Calculations on rocksalt MnO with r²SCAN yield a largest atomic moment of 4.17 μB, a magnetisation of 0.00 T and a lead of parallel spins over the best other order of -116 meV per magnetic atom. Experiment gives it an ordered moment of 4.79 μB (for Mn).
Calculations on Li2MgCd (F-43m) with r²SCAN yield a volume of 19.2 Å³ per atom.
With r²SCAN+U+rVV10, we obtain for rocksalt LiBr (Fm3̄m, No. 225) a density of 3.59 g/cm³. In the lab, LiBr (Fm-3m) shows a density of 3.464 g/cm³ (298 K, given as specific gravity).
With vdW-DF-C09, we obtain for Ga4Te2SeS (P3m1) (remark: doubtful: the gap is so narrow that the bands may be crossed or inverted) a calculated smallest direct gap of 0.181 eV.
Calculations on anduoite (RuAs₂) (at a pressure of 6 GPa) with PET-OMat-S+D3(BJ) (machine-learned potential) yield a mean lattice thermal conductivity at 300 K of 42.02 W/(m K) and a mean lattice thermal conductivity at 300 K with a single isotope of each element of 44.49 W/(m K). As measured, RuAs2 (Pnnm) at ambient pressure has a thermal conductivity of 16 W/(m K) (polycrystal, 295 K, laser flash).
Calculations on YCuPb (P63mc) with r²SCAN yield a formation energy of -0.51 eV per atom.
With PET-MAD-S 1.6 (machine-learned potential), we obtain for wurtzite BP a volume of 11.7 Å³ per atom. Experiment gives BP (F-43m) a volume of 11.68 Å³/atom (diffraction).
With PET-MAD-S 1.6+D3(BJ) (machine-learned potential), we obtain for a sheet of 2H-SnS₂ (3 ML) a cleavage energy of 0.31 J/m².
With GGA-PBEsol, we obtain for AlIn₂N₂P (I4̄m2, No. 119) a formation energy of -0.34 eV per atom.
With r²SCAN, we obtain for PbMnO3 (Pnnm) a volume of 13.5 Å³ per atom.
Calculations on tetragonal rutile SnO₂ (biaxial ε_∥ = -1.6%, (001) plane) with r²SCAN yield a volume of 11.8 Å³ per atom. Experimentally, unstrained SnO2 (P42/mnm) has a volume of 11.92 Å³/atom (diffraction).
With r²SCAN, we obtain for a neutral native Ta interstitial (Taᵢ) in TaNbC (P3m1, No. 156) (27-atom simulation cell) a largest shift of a host atom of 2.098 Å.